monoclinic PbGe3Si14C2 (Pm) by r2SCAN meta-GGA => atomic volume 19.4 Å³/atom
monoclinic Gd2Re3B6 (C2/c) by r2SCAN meta-GGA => shear modulus 133 GPa, modulus of elasticity in tension 335 GPa, Poisson ratio (ν) 0.26, theoretical density 11.7 g/cm3, bulk modulus 230 GPa, A^U 0.14
orthorhombic BaNiGe3 (Cmcm) by r2SCAN meta-GGA => imaginary part of the interband dielectric function at 0.5 eV 64, imaginary part of the interband dielectric function at 0.75 eV 44, imaginary part of the interband dielectric function at 1 eV 33, imaginary part of the interband dielectric function at 1.25 eV 30, imaginary part of the interband dielectric function at 1.5 eV 25, imaginary part of the interband dielectric function at 2 eV 17
monoclinic RbEu2F8 (C2/m), for T = 300 K by r2SCAN meta-GGA => third-order anharmonic force in classically sampled thermal configurations as a percent of the harmonic force 22, 100 × τ_4ph⁻¹/τ_total⁻¹ for heat-carrying modes 11, tunnelling contribution as a percentage of thermal conductivity 13
monoclinic ZnPbBiSb (Cc) by vdW-DF-C09 => DOS within ~0.4 eV of EF 0.229 states/eV per atom
rhombohedral MgSnCl6 (R-3) by PBEsol+U => hole effective mass mh* harmonically averaged over directions 0.950 m_0
Pm-3m KMgF3(100) on Pm-3m SrMnO3(100) by r²SCAN+rVV10 with HSE06 band edges => valence band offset (KMgF3 relative to SrMnO3) -3.13 eV, conduction band offset (KMgF3 relative to SrMnO3) 4.72 eV
monoclinic Na3NiSc2O6 (C2/m) by r²SCAN+U => atomic volume 11.1 Å³/atom
Sc6Ge2Se3S (C2/m) by r2SCAN meta-GGA (remark: metallic, and in good metals electrons carry most of the heat) => bulk/shear modulus ratio 1.49, longitudinal acoustic velocity 5.89 km s⁻¹, transverse wave speed cT 3.50 km s⁻¹, average speed of sound 3.88 km s⁻¹, Debye temperature 424 K, minimum lattice thermal conductivity 0.97 W/m-K
MgAuInS3 (R3m) by HSEsol (remark: without LO-TO splitting) => maximum zone-center phonon frequency (no LO-TO splitting) 419 1/cm
tetragonal Pt5GaSi (P4/mmm) by r2SCAN meta-GGA => incompressibility 233 GPa
monoclinic FeCH3PO3·H2O (P21) by r²SCAN+rVV10 => shear modulus 10.1 GPa, modulus of elasticity in tension 26.6 GPa, Poisson ratio (ν) 0.31, theoretical density 2.41 g/cm3, bulk modulus 19.4 GPa, A^U 4.1
cubic LiVCoAl (F-43m) by vdW-DF-cx => atomic volume 11.7 Å³/atom
cubic MgTiRhAl (F-43m) by r2SCAN meta-GGA => single-axis rms displacement u_rms (Mg, 298 K) 0.085 Å, single-axis rms displacement u_rms (Ti, 298 K) 0.070 Å, single-axis rms displacement u_rms (Rh, 298 K) 0.070 Å, single-axis rms displacement u_rms (Al, 298 K) 0.077 Å
Ca2LaNbO6 (C2/m) by r²SCAN+D3(BJ)-ATM => minimum optical phonon frequency ω_min at the Γ point (imaginary modes negative) -62.50 1/cm, average electronic part of the relative permittivity 4.329, mean long-wavelength refractive index 2.081
monoclinic CdSO4·H2O (P21/c) by r2SCAN meta-GGA => ε∞ 2.68, ε_ionic 4.34, refractive index 1.64, optical anisotropy Δn 0.062, sub-bandgap reflectance 0.058, electronic polarizability volume 8.39 Å³ per formula unit; vs measured: refractive index = 1.624 (powder, at 589 nm, middle principal value, grain immersion in white light)